Simulation summary

* In₂ZnSnSe₄ in I4̄2m, tetragonal: DFT (PBEsol) average volume per atom 25.3 Å³/atom
* ordered Cd₀.₇₅Zn₀.₂₅S₀.₂₅Te₀.₇₅ in P3m1, trigonal: HISS+SOC average volume per atom 30.6 Å³/atom
* BeOsSn in I4mm, tetragonal: DFT-LDA average volume per atom 13.9 Å³/atom
* ordered MoS₀.₇₅Se₀.₅Te₀.₇₅ in P3m1, trigonal: SCAN+rVV10 average volume per atom 21.2 Å³/atom
* AgGaS₂ in Cc, monoclinic: DFT (PBEsol) (remark: doubtful: it relaxed to a cell whose proportions differ from the given one's by over 8%) average volume per atom 20.9 Å³/atom; vs observed: AgGaS2 (I-42d): volume = 21.30 Å³/atom (diffraction)
* IrAl₁.₅Mg₁.₅ in P6₃/mmc, hexagonal, randomly substituted solid solution: DFT (r2SCAN) average volume per atom 16.8 Å³/atom
* Si₅O(PO₄)₆ in R3̄, rhombohedral: DFT (r2SCAN) average volume per atom 12.0 Å³/atom
* Ti₂IrPtCu₂In₂ in P4̄m2, tetragonal: DFT (r2SCAN) average volume per atom 15.7 Å³/atom
* Ti₅Si in R32, rhombohedral, at 5 GPa: DFT (PBEsol) average volume per atom 15.2 Å³/atom
* pyrite-type OsS₂: hybrid DFT (HSE06) average volume per atom 14.7 Å³/atom; vs observed: volume = 14.79 Å³/atom (diffraction)
* ScPt₂Cd in P4/mmm, tetragonal: TM average volume per atom 17.1 Å³/atom
* SiCl4 in I-43m: r2SCAN+D3(BJ) average volume per atom 32.8 Å³/atom
* Tl₂Ga₂AlSb₅ in R3m, rhombohedral: HSEsol average volume per atom 31.1 Å³/atom
* RbCa₂Y₃In₂Te₈ in C2/m, monoclinic: DFT (r2SCAN) average volume per atom 34.6 Å³/atom
* Zr₂PdPtAl₂ in P6̄m2, hexagonal: DFT (r2SCAN) average volume per atom 17.2 Å³/atom
* BaAu₂SbAs in P2₁/m, monoclinic: r2SCAN+rVV10 average volume per atom 24.5 Å³/atom